Simulation summary

r2SCAN run on LaAg2F6 (C2/m) (remark: has imaginary modes; without LO-TO splitting) finished: highest-frequency Γ mode without LO–TO splitting = 458 cm^-1
PET-OMAD-S (machine-learned potential) run on Mg₂Y₂LuIn (P-3m1, No. 164), under biaxial strain of -0.75% in the (0001) plane (remark: without LO-TO splitting) finished: highest-frequency Γ mode without LO–TO splitting = 228 cm^-1
r2SCAN run on LuNbO₄ (P4/nbm, No. 125) (remark: without LO-TO splitting) finished: highest-frequency Γ mode without LO–TO splitting = 786 cm^-1
PBEsol run on RbNaOsO₄ (I-4, No. 82) (remark: without LO-TO splitting) finished: highest-frequency Γ mode without LO–TO splitting = 889 cm^-1
MACE-MPA-0 (machine-learned potential) run on GeZnSi₂O₆ (P3m1, No. 156) (remark: without LO-TO splitting) finished: highest-frequency Γ mode without LO–TO splitting = 845 cm^-1
CHGNet 0.3.0 (machine-learned potential) run on CrB-type ScSi, ε = -3% along [010], all other strain components zero (remark: without LO-TO splitting) finished: highest-frequency Γ mode without LO–TO splitting = 273 cm^-1
PET-OMat-S (machine-learned potential) run on MgCuZn₂Se₄ (I-42m, No. 121) (remark: without LO-TO splitting) finished: highest-frequency Γ mode without LO–TO splitting = 270 cm^-1
r2SCAN+U run on NaBaCe₂(CO₃)₄F (P6₃/mmc, No. 194) (remark: without LO-TO splitting) finished: highest-frequency Γ mode without LO–TO splitting = 1491 cm^-1
r2SCAN run on InAlMo₂O₈ (P-3m1, No. 164), under biaxial strain of +1% in the (0001) plane (remark: without LO-TO splitting) finished: highest-frequency Γ mode without LO–TO splitting = 993 cm^-1
r2SCAN run on ZrVAs (I4/mmm, No. 139) (remark: without LO-TO splitting) finished: highest-frequency Γ mode without LO–TO splitting = 303 cm^-1
PBEsol run on BeCdSi₂As₄ (I-4, No. 82), -2.25% [001] uniaxial strain (remark: without LO-TO splitting) finished: highest-frequency Γ mode without LO–TO splitting = 476 cm^-1
PBEsol run on rutile SnO₂ (remark: without LO-TO splitting) finished: highest-frequency Γ mode without LO–TO splitting = 733 cm^-1; vs measured: highest zone-centre phonon = 773 cm⁻¹ (rutile (cassiterite), Raman)
HSE06 run on CdLuAsS (R3m, No. 160) (remark: without LO-TO splitting) finished: highest-frequency Γ mode without LO–TO splitting = 283 cm^-1
PBEsol+U run on Mg₂VO₄ (I4₁/amd, No. 141) (remark: without LO-TO splitting) finished: highest-frequency Γ mode without LO–TO splitting = 761 cm^-1
PBE0 run on EuF2 (Fm-3m) (remark: without LO-TO splitting) finished: highest-frequency Γ mode without LO–TO splitting = 277 cm^-1
LDA run on CsCl-type PdIn (remark: without LO-TO splitting) finished: highest-frequency Γ mode without LO–TO splitting = 150 cm^-1
r2SCAN run on beta-GaN (remark: without LO-TO splitting) finished: highest-frequency Γ mode without LO–TO splitting = 546 cm^-1; vs measured: highest zone-centre phonon = 552 cm⁻¹
PBEsol run on ZnCdSn₂O₆ (R3, No. 146) (remark: without LO-TO splitting) finished: highest-frequency Γ mode without LO–TO splitting = 673 cm^-1
PBEsol run on Cr₂Ta₂C₃ (C2/m, No. 12) (remark: without LO-TO splitting) finished: highest-frequency Γ mode without LO–TO splitting = 780 cm^-1
SevenNet-l3i5 (machine-learned potential) run on Zr₂MoMg (P4/mmm, No. 123) (remark: doubtful: it relaxed to a cell whose proportions differ from the given one's by over 8%; without LO-TO splitting) finished: highest-frequency Γ mode without LO–TO splitting = 216 cm^-1
HSE06 run on In3BP3Sb (P3m1), on the lattice of Ga3BP3Sb (remark: without LO-TO splitting) finished: highest-frequency Γ mode without LO–TO splitting = 642 cm^-1
PBEsol run on ZrTi₂GeO₈ (I-4, No. 82), fixed Hf₂ZrGeO₈ cell (remark: without LO-TO splitting) finished: highest-frequency Γ mode without LO–TO splitting = 690 cm^-1
HSE06 run on Mg₃Cu₂In (P4/mmm, No. 123) (remark: without LO-TO splitting) finished: highest-frequency Γ mode without LO–TO splitting = 249 cm^-1
PET-OMat-S (machine-learned potential) run on Zn₂GeSiN₄ (I-42m, No. 121) (remark: without LO-TO splitting) finished: highest-frequency Γ mode without LO–TO splitting = 758 cm^-1